Calculated properties

Formula & Space group & System & Functional & Remark & Result & observed \\
\hline
Al$_{2}$O$_{4}$Sr & P2$_{1}$/c, #14 & - & r2SCAN & - & volume 14 Å³/atom & Al2O4Sr (P21): volume 13.71 Å³/atom (diffraction) \\
Cd2PbS2Te & Imm2 & - & mBEEF & - & theoretical smallest direct gap 2.137 eV & - \\
Ag$_{3}$Pt & Pm$\bar{3}$m, #221 & under 2 GPa pressure & HSE06 & without LO-TO splitting & highest zone-center phonon 180 cm-1 & - \\
I$_{3}$Mn$_{3}$O$_{9}$Sb$_{5}$ & P$\bar{1}$, #2 & - & HSE06 & - & sizes of the largest moments within atomic spheres (Mn) 4.17 μB & - \\
EuFe2Br8 & C2/m & - & r²SCAN+U+rVV10 & - & electron effective mass 4.10 m_e & - \\
YZrAg4 & Cmmm & - & r2SCAN & - & density of states within about 0.2 eV of the Fermi level 0.437 states/eV per atom; Drude plasma energy (mean over directions) 2.936 eV; resistivity times mean free path, ρλ (mean over directions) 27.08 10⁻¹⁶ Ω m² & - \\
stannite-type CoCu$_{2}$GeSe$_{4}$ & - & - & r2SCAN & - & field gradient Vzz (Se) 28.9 ×10²¹ V/m²; field gradient's asymmetry (Se) 0.20 & - \\
Rb$_{2}$U$_{3}$RuO$_{12}$ & R$\bar{3}$m & - & r2SCAN & - & hole mass (in the ab plane) 2.8 m_e & - \\
BaSeS2 & P-421m & holes & HSE06 + SOC & - & highest power factor over relaxation time (with a coefficient of at least 100 microvolt per K, 300 K) 10 ×10¹⁰ W/(m K² s) & - \\
Al$_{3}$C$_{3}$U & P6$_{3}$/mmc, #194 & - & r2SCAN & - & interband ε2 (3 eV) 7.0; interband ε2 (5 eV) 8.0 & - \\
B$_{3}$Ba$_{5}$FO$_{9}$ & Pnma, #62 & - & HSEsol & - & theoretical least direct gap 5.65 eV & optical gap 5.3 eV (orthorhombic, Sr5(BO3)3F type, single crystal, 300 K, optical absorption) \\
AgNaSe$_{4}$Y$_{2}$ & P2/m, #10 & - & LDA & doubtful & hole mass (harmonic mean over directions) 0.376 m_e & - \\